First-principles data

| Crystal | Space group | Theory | Volume per atom [Å^3/atom] | experiment |
|---|---|---|---|---|
| NiGe | P213 | DFT-PBEsol | 13 | NiGe (Pnma): volume = 13.40 Å³/atom (diffraction) |